* KAgZrTeSeS (P21/m): r2SCAN+rVV10 atomic volume 26.0 Å³ per atom
* Ca2CoCuN2 (Pmmm): r2SCAN meta-GGA atomic volume 15.1 Å³ per atom
* Sr2BiI (R-3m): HSE06 hybrid DFT atomic volume 41.5 Å³ per atom
* ordered MgSe0.75S0.25 (R3m): r2SCAN+rVV10 atomic volume 25.1 Å³ per atom
* LiMnGe (F-43m): r2SCAN meta-GGA atomic volume 17.9 Å³ per atom
* Li2LaBiSe4 (P2/m): DFT-LDA atomic volume 23.4 Å³ per atom
* Ti4Al3 (P6/mmm), -1% uniaxial strain parallel to [11-20]: SevenNet-0 (machine-learned potential) atomic volume 16.6 Å³ per atom
* Cd2Sn2AsP3 (C2): HSE06 hybrid DFT atomic volume 26.2 Å³ per atom
* MnP-type nickel germanide: r2SCAN meta-GGA atomic volume 13.3 Å³ per atom; vs experiment: volume = 13.40 Å³/atom (diffraction)
* Pd5Au2O8 (Fdd2): r2SCAN meta-GGA atomic volume 13.2 Å³ per atom
* MoMnFe (Imma): r2SCAN meta-GGA atomic volume 12.8 Å³ per atom
* tin monoselenide (SnSe) (R-3m): optB86b-vdW atomic volume 28.7 Å³ per atom; vs experiment: SnSe (Fm-3m): volume = 27.27 Å³/atom (diffraction)
* AlSbO3S (P-1): r2SCAN+rVV10 atomic volume 16.1 Å³ per atom
* Fe3Ge (Fm-3m), +3% biaxial strain in the (110) plane: DFT (PBEsol) atomic volume 11.6 Å³ per atom; vs experiment: unstrained Fe3Ge (P63/mmc): volume = 12.21 Å³/atom (diffraction)
* Y2Zn (I4/mmm): r2SCAN meta-GGA atomic volume 26.3 Å³ per atom
* CuAgCdSiSe2Te2 (Aem2): r2SCAN meta-GGA atomic volume 26.8 Å³ per atom